Simulation summary

Task: estimate the PBEsol, quasi-harmonic to first order, at constant pressure result for perovskite KMgF₃.
Answer: molar heat capacity C_p at 300 K using the PBEsol functional 111.5 J/(mol K)

Q: What does PET-OMAD-S (machine-learned potential) give for trigonal PdTe₂ in P3̄m1 (external pressure of 2 GPa)?
A: The frequency of the lowest Γ-point optical mode (negative values denote imaginary frequencies) is 76.87 cm⁻¹, the linear CTE α_avg (300 K) is 11.12 ppm/K, the Grüneisen γ(300 K) is 1.648, the constant-pressure heat capacity at 300 K is 73.68 J/(mol K) and the entropy (298.15 K) is 122.28 J/(mol K).
As measured, PdTe2 (Cd(OH)2 (C6) type, P-3m1) at ambient pressure has a linear thermal expansion coefficient of 12 10⁻⁶/K (along a, 293 to 847 K, high-temperature X-ray diffraction). As measured, PdTe2 (P-3m1) at ambient pressure has a heat capacity of 18.31 cal/(mol K) (298 K) and a standard entropy of 30.25 cal/(mol K) (298 K).

Q: What does GGA-PBEsol give for cubic Cd₃HgTe₄ in P4̄3m?
A: The linear CTE α_avg (300 K) is 5.463 ppm/K, the Grüneisen γ(300 K) is 0.580, the constant-pressure heat capacity at 300 K is 195.60 J/(mol K) and the entropy (298.15 K) is 390.80 J/(mol K).

Task: estimate the r2SCAN, harmonic result for rhombohedral Al₆B₁₉O₃₀N₅ in R3m.
Answer: r2SCAN ratio of the top to the bottom of the first phonon gap (1 if gapless) 1, ZPVE (r²SCAN) 128.8 meV atom⁻¹ and vibrational entropy S_vib at 298 K (r2SCAN) 414 J/(mol K)

Task: estimate the self-consistent phonons (a learned potential corrected by PBEsol, on DFT's structure as the potential relaxed it when warm) result for tetragonal La₃Lu in I4/mmm (temperature: 300).
Answer: vibrational entropy at 300 K (SCPH, PBEsol-corrected ML potential) 219.6 J/(mol K) and SCPH phonon stabilisation temperature with an interatomic potential corrected to PBEsol 0.0 K

Task: estimate the a learned potential, quasi-harmonic to first order, at constant pressure, on a structure that the potential relaxed and DFT didn't result for cubic Ca₄MgRh₆Sb₆ in Im3̄m.
Answer: heat capacity at constant pressure at 300 K by a learned potential 410 J/(mol K)

Task: estimate the PET-MAD, anharmonic (SCPH), on a structure that the potential relaxed and DFT didn't result for cubic Pd₄BiSb₁₂ in Im3̄ (temperature: 30).
Answer: vibrational entropy at 30 K by SCPH in a learned potential 88 J/(mol K) and temperature above which the structure is dynamically stable by SCPH with a machine-learning interatomic potential 60 K

Task: estimate the PBEsol, quasi-harmonic to first order, at constant pressure result for monoclinic BaNi₂Ge₂ in C2/m.
Answer: molar heat capacity C_p at 300 K using the PBEsol functional 121.0 J/(mol K)

Q: What does GGA-PBEsol give for rhombohedral TlBiS₂ in R3̄m?
A: The frequency of the lowest Γ-point optical mode (negative values denote imaginary frequencies) is 43.04 cm⁻¹, the linear CTE α_avg (300 K) is 19.26 ppm/K, the Grüneisen γ(300 K) is 1.804, the constant-pressure heat capacity at 300 K is 99.32 J/(mol K) and the entropy (298.15 K) is 178.96 J/(mol K).

Task: estimate the GGA-PBEsol result for geikielite (MgTiO₃) in R3̄ (external pressure of 7.5 GPa).
Answer: frequency of the lowest Γ-point optical mode (negative values denote imaginary frequencies) 233.5 cm⁻¹, linear CTE α_avg (300 K) 6.141 ppm/K, Grüneisen γ(300 K) 1.246, constant-pressure heat capacity at 300 K 89.85 J/(mol K) and entropy (298.15 K) 70.35 J/(mol K)
In experiments on MgTiO3 (R-3) at ambient pressure, the linear thermal expansion coefficient is 9.2 10⁻⁶/K (313 to 673 K, commercial dielectric ceramic grade), the heat capacity is 91.19 J/(mol K) (298 K) and the standard entropy is 74.56 J/(mol K) (298.15 K, low-temperature calorimetry).

Task: estimate the r2SCAN+U, quasi-harmonic to first order, at constant pressure result for cubic Cs₂NaMoF₆ in Fm3̄m.
Answer: isobaric heat capacity Cp at 300 K from r2SCAN with a Hubbard U correction 234 J/(mol K)

Q: What does GGA-PBEsol give for tetragonal TaN in I4₁md?
A: The entropy (298.15 K) is 34.36 J/(mol K).
In experiments on TaN (phase not stated), the standard entropy is 41.8 J/(mol K) (single crystal, 298 K).

Task: estimate the GGA-PBEsol result for BaMg2Sb2 in P-3m1.
Answer: frequency of the lowest Γ-point optical mode (negative values denote imaginary frequencies) 69.81 cm⁻¹, linear CTE α_avg (300 K) 13.37 ppm/K, linear thermal expansion coefficient perpendicular to the c axis at 300 K 11.78 ppm/K, linear expansion coefficient α_∥c at 300 K 16.54 ppm/K, Grüneisen γ(300 K) 1.264 and constant-pressure heat capacity at 300 K 121.15 J/(mol K)

Task: estimate the GGA-PBEsol result for rhombohedral Zn₂SeTe in R3m.
Answer: entropy (298.15 K) 154.20 J/(mol K)

Q: What does PET-OMAD-S (machine-learned potential) give for Na3As-type Na₃Sb?
A: The frequency of the lowest Γ-point optical mode (negative values denote imaginary frequencies) is 45.68 cm⁻¹, the linear CTE α_avg (300 K) is 27.54 ppm/K, the linear thermal expansion coefficient perpendicular to the c axis at 300 K is 35.38 ppm/K, the linear expansion coefficient α_∥c at 300 K is 11.87 ppm/K, the Grüneisen γ(300 K) is 1.160 and the constant-pressure heat capacity at 300 K is 99.48 J/(mol K).

Task: estimate the PBEsol, harmonic result for rhombohedral KAgBi₂S₄ in R3̄m.
Answer: vibrational entropy at 298 K (PBEsol) 319.2 J/(mol K), lowest cell-doubling zone-boundary phonon frequency from PBEsol (imaginary frequencies given as negative) 17 cm⁻¹, highest Γ-point phonon frequency without LO-TO splitting (PBEsol) 256 cm⁻¹, centroid of the PBEsol phonon density of states 134 cm⁻¹, E_ZPE from PBEsol phonons 24.9 meV atom⁻¹ and PBEsol first phonon gap edge ratio (upper/lower, 1 if gapless) 1

Q: What does a learned potential, harmonic, at constant volume, on a structure that the potential relaxed and DFT didn't give for chalcopyrite ZnSnSb₂ (element: Sb)?
A: The harmonic heat capacity at 298 K by a learned potential is 96.0 J/(mol K).

Task: estimate the PET-OMAD-S (machine-learned potential) result for Ga3P2Sb in I-4m2.
Answer: frequency of the lowest Γ-point optical mode (negative values denote imaginary frequencies) 63.67 cm⁻¹, linear CTE α_avg (300 K) 4.496 ppm/K, Grüneisen γ(300 K) 0.532, constant-pressure heat capacity at 300 K 136.50 J/(mol K) and entropy (298.15 K) 186.72 J/(mol K)

Task: estimate the PBEsol with the coupling to phonons result for tetragonal RuO₂ in P4₂/mnm.
Answer: electronic heat capacity coefficient γ_el 8.57 mJ/(mol K²)
When it is measured, the Sommerfeld coefficient is 5.13 mJ/(mol K²) (from 1.1 to 10 K, from the heat capacity, on a single crystal).

Task: estimate the a learned potential, quasi-harmonic to first order, at constant pressure, on a structure that the potential relaxed and DFT didn't result for La2Pd3Ge5 in Ibam.
Answer: heat capacity at constant pressure at 300 K by a learned potential 244 J/(mol K)

Task: estimate the GGA-PBEsol result for Ru in Fm-3m.
Answer: linear CTE α_avg (300 K) 7.571 ppm/K, Grüneisen γ(300 K) 2.595, constant-pressure heat capacity at 300 K 24.67 J/(mol K) and entropy (298.15 K) 31.10 J/(mol K)
As measured, Ru (P63/mmc) has a heat capacity of 24.1 J/(mol K) (298.15 K, evaluated compilation) and a standard entropy of 6.82 cal/(mol K) (298 K, low-temperature calorimetry). As measured, Ru (hcp, P63/mmc) has a linear thermal expansion coefficient of 6.4 10⁻⁶/K.

Task: estimate the PBEsol, harmonic, at constant volume result for tetragonal RaSn₂P₂ in P4₂mc (element: Ra).
Answer: harmonic C_v(298 K) from PBEsol 117.5 J/(mol K)

Task: estimate the PBEsol, quasi-harmonic to first order, at constant pressure result for rhombohedral YThP₂ in R3̄m.
Answer: molar heat capacity C_p at 300 K using the PBEsol functional 93.6 J/(mol K)

Q: What does r2SCAN, harmonic give for monoclinic MgBe₅P₄ in P2/m?
A: The r2SCAN ratio of the top to the bottom of the first phonon gap (1 if gapless) is 1, the ZPVE (r²SCAN) is 65.6 meV atom⁻¹ and the vibrational entropy S_vib at 298 K (r2SCAN) is 174 J/(mol K).

Task: estimate the GGA-PBEsol result for NaCl-type KBr.
Answer: linear CTE α_avg (300 K) 40.14 ppm/K, Grüneisen γ(300 K) 1.615, constant-pressure heat capacity at 300 K 51.92 J/(mol K) and entropy (298.15 K) 96.38 J/(mol K)
Measurements on KBr (Fm-3m) find a linear thermal expansion coefficient of 38.5 10⁻⁶/K (cubic, 300 K), a Grüneisen parameter of 1.43 (adiabatic decompression), a heat capacity of 52.3 J/(mol K) (298 K) and a standard entropy of 23.1 cal/(mol K) (298.15 K).

Task: estimate the PET-MAD, harmonic (on a structure that the potential relaxed and DFT didn't) result for tetragonal Rb₂PtO in P4/mbm.
Answer: MLIP ratio of the top to the bottom of the first phonon gap (1 if gapless) 2.51, zero-point energy from a machine-learned potential 26.6 meV atom⁻¹, vibrational contribution to the entropy at T = 298 K (ML potential) 179.6 J/(mol K) and harmonic heat capacity at 298 K by a learned potential 93.2 J/(mol K)

Q: What does GGA-PBEsol give for tetragonal HfSiO₄ in I4₁/amd (external pressure of 12 GPa)?
A: The frequency of the lowest Γ-point optical mode (negative values denote imaginary frequencies) is 80.21 cm⁻¹, the linear CTE α_avg (300 K) is 1.337 ppm/K, the Grüneisen γ(300 K) is 0.430, the constant-pressure heat capacity at 300 K is 98.52 J/(mol K) and the entropy (298.15 K) is 88.80 J/(mol K).
When HfSiO4 (I41/amd) at ambient pressure is measured, the linear thermal expansion coefficient is 3.6 10⁻⁶/K (298 to 1573 K, XRD).

Task: estimate the PET-OMAD-S (machine-learned potential) result for chalcopyrite AgAlS₂.
Answer: frequency of the lowest Γ-point optical mode (negative values denote imaginary frequencies) 34.91 cm⁻¹, linear CTE α_avg (300 K) 4.063 ppm/K, Grüneisen γ(300 K) 0.492, constant-pressure heat capacity at 300 K 88.16 J/(mol K) and entropy (298.15 K) 126.28 J/(mol K)

Q: What does PBEsol, harmonic, at constant volume give for orthorhombic NaCuO₂ in Cmcm?
A: The harmonic C_v(298 K) from PBEsol is 78.8 J/(mol K).

Q: What does GGA-PBEsol give for Zr2TiB6 in R-3m?
A: The linear CTE α_avg (300 K) is 4.732 ppm/K, the Grüneisen γ(300 K) is 1.320, the constant-pressure heat capacity at 300 K is 141.48 J/(mol K) and the entropy (298.15 K) is 99.00 J/(mol K).

Task: estimate the a learned potential, harmonic, at constant volume, on a structure that the potential relaxed and DFT didn't result for monoclinic Li₂CdCl₄ in C2.
Answer: harmonic heat capacity at 298 K by a learned potential 161.7 J/(mol K)

Q: What does GGA-PBEsol give for rock-salt NaI?
A: The linear CTE α_avg (300 K) is 41.79 ppm/K, the Grüneisen γ(300 K) is 1.737, the constant-pressure heat capacity at 300 K is 52.16 J/(mol K) and the entropy (298.15 K) is 97.70 J/(mol K).
Experimentally, NaI (Fm-3m) has a linear thermal expansion coefficient of 44.7 10⁻⁶/K (300 K), a Grüneisen parameter of 1.71 (high-temperature limit, thermal expansion data), a heat capacity of 52.4 J/(mol K) (273 K) and a standard entropy of 98.53 J/(mol K) (298 K).